Compound & Space group & Theory & K$_{0}$ [GPa] & observed \\
\hline
Co1 Ga8 Sm2 & P4/mmm, no. 123 & DFT-r2SCAN & 83 & - \\
Ir2 La2 Ni1 & Immm, no. 71 & DFT-r2SCAN & 117 & - \\
Ca5 Cl1 O12 P3 & P6$_{3}$/m, no. 176 & DFT-r2SCAN & 79 & Ca5 Cl1 O12 P3 (chlorapatite): bulk modulus = 93 GPa \\
Ta1 Ti2 W3 & Cmmm, no. 65 & PET-OMAD-S (machine-learned potential) & 196 & - \\
Al1 Au1 C2 V4 & P$\bar{6}$m2, no. 187 & DFT-PBEsol & 201 & - \\
ordered Ta$_{2}$W$_{0.5}$Mo$_{2.5}$ & P4/mmm, no. 123 & DFT-r2SCAN & 252 & - \\
Au3 Ga5 Na2 & Cmc2$_{1}$, no. 36 & DFT-r2SCAN & 68 & - \\
ordered Zr$_{2}$BeGe$_{3}$Te$_{0.5}$S$_{0.5}$ & P4mm, no. 99 & DFT-r2SCAN & 97 & - \\
wolframite-type MgWO4 & P2/c & r2SCAN+U & 151 & bulk modulus = 160 GPa (wolframite, powder, high-pressure x-ray diffraction) \\
ZrTi3C2Se2 & P3m1 & DFT-r2SCAN & 167 & - \\
TlSCN & Pbcm & DFT-r2SCAN & 21 & - \\
Al2 Os1 Ru2 Ti1 & Pmma, no. 51 & DFT-r2SCAN & 233 & - \\
CdHfO3 & R-3 & DFT-r2SCAN & 157 & - \\
C1 Ni3 Ta8 & P422, no. 89 & MACE-MPA-0 (machine-learned potential) & 237 & - \\
TmPt8 & I4/mmm & DFT-r2SCAN & 235 & - \\
S16 Se9 W8 & P$\bar{3}$, no. 147 & r2SCAN+rVV10 & 43 & - \\
Br3 Cl1 Ge1 Rb2 & Immm, no. 71 & DFT-PBEsol & 19 & - \\
Ba2 Cu4 P5 Rh2 & I4/mmm, no. 139 & DFT-r2SCAN & 85 & - \\
Er1 Ga1 & Cmcm, no. 63 & DFT-r2SCAN & 77 & - \\
Ba1 Ga4 La3 & Pmmn, no. 59 & DFT-r2SCAN & 29 & - \\
In2 N3 Sc1 & Imm2, no. 44 & DFT-PBEsol & 140 & - \\
Ba1 Cs1 F12 K2 Li1 Mg3 & Cmcm, no. 63 & r2SCAN+rVV10 & 65 & - \\
CrFe3 & R-3m & MEAM (force field) & 183 & - \\
Cu5 O6 Ta1 & C2/m, no. 12 & r2SCAN+U+rVV10 & 137 & - \\
Rh1 Ta3 & Pm$\bar{3}$n, no. 223 & DFT-r2SCAN & 238 & - \\
Ca1 I6 Pb2 & R$\bar{3}$m, no. 166 & r2SCAN+rVV10 & 14 & - \\
C2 In1 S1 Zr4 & P$\bar{6}$m2, no. 187 & DFT-r2SCAN & 144 & - \\
Ir3 Mg2 Sn1 & Cmmm, no. 65 & DFT-r2SCAN & 180 & - \\
Ba1 Cu2 Pt3 & P6/mmm, no. 191 & DFT (LDA) & 161 & - \\
Al1 As9 In8 & Cmc2$_{1}$, no. 36 & r2SCAN+rVV10 & 62 & - \\
BaAu2 & P6/mmm & PET-OMAD-S (machine-learned potential) & 50 & - \\
F1 Mo1 Na3 O4 & Pnma, no. 62 & DFT-r2SCAN & 39 & - \\